DFT results

| Formula | Symmetry | System | lab value | Functional | Remark | Result |
|---|---|---|---|---|---|---|
| B2 rubidium iodide | - | biaxial ε∥ = +2%, (001) plane | unstrained RbI (rocksalt, Fm-3m): band gap = 6.1 eV | HSE06@PBE | - | computed smallest direct gap 4.525 eV |
| NbMo3N4 | P-6m2 | - | - | MACE-MPA-0 (machine-learned potential) | without LO-TO splitting | highest zone-center phonon frequency 609 cm⁻¹ |